DFT results

Compound; Space group; System; Theory; Result; observed
triclinic C14H12N2O4SZn; P-1; -; r²SCAN+rVV10 shifted to the HSE06 gap; "n (λ = 589 nm, E at 38° to a) 1.59; principal index of refraction at λ = 589 nm with vibration direction 40° from c 2.00; refractive index at 589 nm for light polarized at 47° to b 2.19"; -
RbMnNpBr6; P-31c; -; r²SCAN+U+rVV10; "size of the spin moment per manganese atom with spin-orbit interaction included 4.57 μ_B; size of the spin moment per neptunium atom with spin-orbit interaction included 3.62 μ_B"; -
Pd2In3; P-3m1; at 300 K; r2SCAN meta-GGA; "50% thermal conductivity accumulation frequency 44 cm⁻¹; 90% thermal conductivity accumulation frequency 110 cm⁻¹"; -
tetragonal Fr2PIBr4; I4mm; -; PBE0; "elastic stiffness constant C44 5.21 GPa; highest Γ-point phonon frequency of the simulation cell 346.8 cm⁻¹; Fr2PBr5–Fr2PI5 mixing energy (I4mm endmembers as reference) 7.957 meV/atom; Poisson's ratio (Voigt–Reuss–Hill average) 0.266; aggregate compressional wave velocity VP 1.798 km/s; transverse acoustic velocity vT in polycrystalline form 1.016 km/s"; -
orthorhombic MnNb3; Cmcm; -; r2SCAN meta-GGA; formation energy from the elements 0.1 eV/atom; -
tetragonal CrNb5; P4/mmm; -; PBEsol+SOC; calculated electronic band gap 0.0 eV; -
tetragonal Pt6CrNb; P4/mmm; -; PBEsol+DMFT; "largest paramagnetic-state d-shell local moment at long times 3.954 μ_B; maximum equal-time d-shell moment 4.102 μ_B"; -
tetragonal Cu2SiO4; P42/mcm; -; r²SCAN+U; V/N 11 A^3/atom; -
orthorhombic FeMg14SrO16; Pmmm; -; r²SCAN+U; "vibrational free energy at 50 K 67 meV/atom; vibrational free energy at 100 K 66 meV/atom; vibrational free energy at 200 K 60 meV/atom; vibrational free energy at 298 K 47 meV/atom; vibrational free energy at 600 K -30 meV/atom; vibrational free energy at 1000 K -187 meV/atom"; -
Ta(NH3)3F5; P21/c; -; r²SCAN+rVV10; "nearest-neighbour N–H distance 1.02 angstrom; nearest-neighbour H–F distance 1.86 angstrom; nearest-neighbour Ta–F distance 1.94 angstrom"; -
orthorhombic BaS3; P21212; -; HSE06 hybrid DFT; calculated electronic band gap 2.0 eV; BaS3 (P-421m): band gap = 2.51 eV (nanostructure, diffuse reflectance)
orthorhombic BeCd2O3; Cmc21; -; HSE06 hybrid DFT; formation energy from the elements -1.6 eV/atom; -